First-principles data

When Sr2CaSnTe4 [P2/m] is calculated with r²SCAN+rVV10, the C46 is 13.5 GPa.
When Ba3Sc2Ge4O14 [C2] is calculated with r2SCAN, the longitudinal e_max is 0.45 C/m2, the maximum longitudinal piezoelectric strain constant is 6.3 pC/N, the largest shear piezoelectric strain coefficient is 11.0 pC/N, the unsigned hydrostatic piezo coefficient dh is 0.7 pC/N, the largest longitudinal open-circuit electric field per unit uniaxial stress is 59.1 mV m/N and the highest electromechanical coupling constant K² (thickness mode) is 1.3 %.
When Li₃Cu₄SnO₈ [C2/m] is calculated with r2SCAN, the average atomic basin volume of lithium from Bader analysis is 3.1 Å^3, the average atomic basin volume of copper from Bader analysis is 9.2 Å^3, the average atomic basin volume of tin from Bader analysis is 9.4 Å^3 and the average atomic basin volume of oxygen from Bader analysis is 12.5 Å^3.
We ran r2SCAN on Cs₂Tl₂CdF₆ [C2/m] and found that its distance to the convex hull is 79 meV/atom, its energy of cohesion is 3.46 eV/atom, its calculated density is 5.54 g/cc and its formation energy E_f calculated with spin–orbit coupling (SOC) is -2.344 eV/atom.
When CoPO4 [C2221] is calculated with r²SCAN+U, the mean force-constant self-term for Co is 327 N/m, the mean force-constant self-term for P is 926 N/m and the mean force-constant self-term for O is 343 N/m.
When Sb₄S₃Se₂Te [P3m1] ([11̄00] axis strained uniaxially by +1.5%) is calculated with LDA, the volume per atom is 25.6 Å³/atom.
When MoFeGe [F4̄3m] (evaluated at temperature T = 300 K) is calculated with r2SCAN, the frequency at which the normalised accumulated lattice thermal conductivity reaches 50% is 122 cm⁻¹ and the frequency at which the normalised accumulated lattice thermal conductivity reaches 90% is 219 cm⁻¹.
We ran r²SCAN+U shifted to the HSE06 gap on SrNiTeO₆ [P312] and found that its absorption threshold for vertical transitions at α = 1 μm⁻¹ is 3.33 eV, its theoretical absorption onset relative to the band gap is 0.12 eV, its absorption threshold for vertical transitions at α = 10 μm⁻¹ is 3.47 eV, its direct absorption coefficient at 589 nm is 0.00 per μm and its ideal PCE at 0.5 μm absorber thickness (direct transitions only) is 2.1 %.
When InAl₇As₅Sb₃ [R3m] is calculated with PBE0+SOC, the theoretical band-gap energy is 1.69 eV.
When Ba₂Gd₂Si₄O₁₃ [C2/c] (evaluated at temperature T = 300 K) is calculated with r2SCAN, the third- to second-order force ratio F3/F2 in percent at classical thermal displacements is 14, the percent 4-phonon contribution to τ⁻¹ of heat-carrying phonons is 7 and the 100 × κC/(κP + κC) is 13.
When Nb2NiAl3 [P63/mmc] (-1.2% biaxial strain in the (10-10) plane) is calculated with HSE06, the mean density of states in a window of roughly ±0.4 eV centred on EF is 0.287 states/eV per atom.
When ScInS₃ [Cmc2₁] is calculated with r²SCAN+rVV10 and r²SCAN, the C11 is 105 GPa, the C12 is 19.9 GPa, the C13 is 36.7 GPa, the C22 is 42.5 GPa, the C23 is 15.3 GPa and the C33 is 121 GPa.
We ran r2SCAN on Zr₂Ni₂Sn [P4/mbm] and found that its volume per atom is 17.1 Å³/atom. Experimentally, Zr2Ni2Sn (P4/mbm) has a volume of 17.05 Å³/atom (diffraction).
We ran HSE06 on an I-for-Te substitution in ZnTe [F4̄3m] and found that its ε(+/0) − Ev is 2.30 eV and its Ec − ε(+/0) is 0.02 eV.
We ran r2SCAN on Mg₂CdC₃N₆ [C2/m] and found that its orientationally averaged effective hole mass (harmonic average) is 1.054 m_0, its maximum zone-centre phonon frequency ω_max of the modelled cell is 2138 cm⁻¹ and its ΔH_mix relative to MgCN₂ (R3̄m) and CdCN₂ (R3̄m) is 5.760 meV/atom.
When AgNiI₄ [C2] (shear strain of +1.5% between the [010] and [100] directions) is calculated with PBEsol, the maximum spin magnetic moment on a single atom is 1.114 Bohr magnetons, the E(ε) − E(0) is 0.108 meV/atom and the shear stress component is 0.088 GPa.
We ran r2SCAN on Nb₇P₄ [C2/m] and found that its R(450 nm) is 52 %, its R(550 nm) is 55 %, its R(633 nm) is 56 % and its R(650 nm) is 56 %.
We ran r2SCAN on Ti₈Se₃ [C2/m] and found that its logarithmic volume derivative of the magnetic moment is 5.95 and its incompressibility K is 124 GPa.
We ran r²SCAN with HSE06 band edges on a Co-for-Ge substitution in post-titanite CaGe₂O₅ (4e site (0, 0, 0.25)) and found that its full width at half maximum of the emission band at room temperature for hole capture at charge -1 is 0.56 eV.
When Y₂Pd₄ZnSi₃ [P4̄m2] is calculated with r2SCAN, the principal component of the electric field gradient at the yttrium site is 2.72 ×10²¹ V/m², the electric field gradient asymmetry η at the yttrium nucleus is 0.37, the principal component of the electric field gradient at the zinc site is -0.61 ×10²¹ V/m², the electric field gradient asymmetry η at the zinc nucleus is 0.00, the magnitude of e²qQ/h at the Zn site is 1.80 MHz and the highest ν_NQR(Zn) is 0.539 MHz.
When B8 AlAs ([0001] axis strained uniaxially by -1%) is calculated with LDA, the volume per atom is 17.6 Å³/atom. Measurements on unstrained AlAs (F-43m) find a volume of 22.67 Å³/atom (diffraction).
We ran HSE06 on the complex formed by a Ca-for-Y substitution and a Ca-for-Y substitution in C-type Y₂O₃ (remark: the host may rearrange around Ca_Y–Ca_Y(+1); shallow levels aren't counted) and found that its max. stable charge state is 1 e.
We ran r2SCAN on AgPdTeO6 [P-31c] (remark: has imaginary modes) and found that its largest imaginary phonon frequency is -54 cm⁻¹.
We ran HSE06 on NaLiCr2N4 [I-4] and found that its theoretical direct band gap is 0.31 eV.
When RbC₂N₂I₃ [Pmmn] is calculated with r2SCAN, the band gap Eg neglecting spin-orbit coupling (r2SCAN) is 3.33 eV.
When La₄CoCl₅ [C2/m] is calculated with r²SCAN+rVV10, the bulk-to-shear modulus ratio is 1.84, the longitudinal speed of sound is 3.29 km/s, the vt is 1.85 km/s, the mean acoustic wave velocity is 2.06 km/s, the Debye temperature TD is 208 K and the minimum lattice thermal conductivity κ_min is 0.45 W/(m K).
When ordered Mg₀.₂Zn₀.₈O [P3m1] (evaluated at temperature T = 600 K) is calculated with r2SCAN, the frequency ω at which the normalized cumulative κL of 100 nm grains reaches 50% is 108 cm⁻¹ and the frequency ω at which the normalized cumulative κL of 100 nm grains reaches 90% is 259 cm⁻¹.
When K3Cr2VSe6 [C2/m] is calculated with HSE06, the theoretical direct band gap is 1.56 eV.
We ran r²SCAN + SOC on Y₂(CN₂)NBr [Cmmm] and found that its valence-band spin-splitting energy is 0.00 meV, its k-linear spin-splitting coefficient of the valence band is 0.00 eV Å, its SOC-induced conduction-band spin splitting is 0.00 meV and its conduction-band spin-splitting constant α is 0.00 eV Å.
When TiFeSi [Pnma] is calculated with r2SCAN, the theoretical band-gap energy is 0.00 eV.
We ran r2SCAN on Mn3Ge2 [R-3m] and found that its E_form is -0.12 eV/atom.
When Tc₂Si [I4/mmm] is calculated with PBEsol with the coupling to phonons, the electronic heat capacity coefficient γel is 4.82 mJ/(mol K²).